Computed values

* Ag2Ir5 in I4/mmm, tetragonal: PET-MAD-S 1.6 (machine-learned potential) volume 15.1 A^3/atom
* Zn6O5F2 in I-4m2, tetragonal: DFT (r2SCAN) volume 12.0 A^3/atom
* CsRbCaFI3 in Imm2, orthorhombic: DFT (r2SCAN) volume 40.0 A^3/atom
* ZnSc2S4 in Fd-3m: DFT (r2SCAN) volume 20.6 A^3/atom
* GaAl(BO3)2 in R-3, rhombohedral: DFT (r2SCAN) volume 8.2 A^3/atom
* La2Ir2Ga3 in C2/m, monoclinic: HISS+SOC volume 20.5 A^3/atom
* In2Al2N3P in Cm, monoclinic, +0.5% axial strain in the [001] direction: DFT (r2SCAN) volume 15.1 A^3/atom
* RhAu in I41/amd, tetragonal: MACE-MPA-0 (machine-learned potential) volume 16.0 A^3/atom
* InNbO4 in C2/c, monoclinic: hybrid DFT (HSE06) volume 11.7 A^3/atom [experiment: InNbO4 (P2/c): volume 11.96 Å³/atom (diffraction)]
* MoNi14Al in P4/mmm, tetragonal: DFT (r2SCAN) volume 10.9 A^3/atom
* TlCuZn2As2S6 in I-42m: DFT (r2SCAN) volume 21.9 A^3/atom
* MoSeTe in P-3m1, trigonal: rev-vdW-DF2 volume 23.0 A^3/atom
* Zr5NbN6 in C2/m: DFT (r2SCAN) volume 11.8 A^3/atom
* LaCrIrO6 in P-31c, trigonal: r2SCAN+U volume 13.1 A^3/atom
* RhAsTe in P213, cubic: DFT (r2SCAN) volume 19.9 A^3/atom
* Zr3ZnC2 in P63/mmc, hexagonal: DFT (r2SCAN) volume 15.8 A^3/atom
* CaSiOSe2 in P212121, orthorhombic: r2SCANh volume 22.1 A^3/atom
* CaPt2In7 in I4/mmm, tetragonal: DFT (r2SCAN) volume 23.7 A^3/atom
* YNiSi3 in Cmmm, orthorhombic: DFT (r2SCAN) volume 16.2 A^3/atom [experiment: YNiSi3 (Amm2): volume 16.59 Å³/atom (diffraction)]
* LaUTiO6 in P-31c, trigonal: r2SCAN+U volume 14.7 A^3/atom
* ZrCo2Zn in Fm-3m, cubic: PET-OMat-S (machine-learned potential) volume 13.7 A^3/atom
* Ti3Ru2Pd in P4/mmm, tetragonal: DFT (r2SCAN) volume 14.8 A^3/atom
* Sc3Cu2Al in P4/mmm: DFT (r2SCAN) volume 17.8 A^3/atom
* CsLaNb2O7 in P4/mmm, tetragonal: DFT (r2SCAN) volume 15.7 A^3/atom [experiment: volume 15.49 Å³/atom (296 K, diffraction)]
* S4N2 in P42nm: r2SCAN+rVV10 volume 19.4 A^3/atom
* Hf6N2O in P-31m, trigonal, at a pressure of 7.5 GPa: hybrid DFT (HSE06) volume 14.8 A^3/atom
* Li2CuPa2S6 in C2/m: DFT (r2SCAN) volume 22.2 A^3/atom
* YCu2GeAs in I4mm, tetragonal: r2SCAN+SOC volume 17.0 A^3/atom
* V4CrFe in P4/mmm, tetragonal: hybrid DFT (HSE06) volume 12.1 A^3/atom
* Ca2MgPd2 in Immm: DFT (LDA) volume 21.1 A^3/atom
* Nb3In in Pm-3n, at 3 GPa: r2SCAN+SOC volume 18.4 A^3/atom [experiment: Nb3In (Pm-3n) at ambient pressure: volume 18.64 Å³/atom (diffraction)]
* Sc4PAsBi2 in P2/m, monoclinic, at a pressure of 1.5 GPa: hybrid DFT (HSE06) volume 22.5 A^3/atom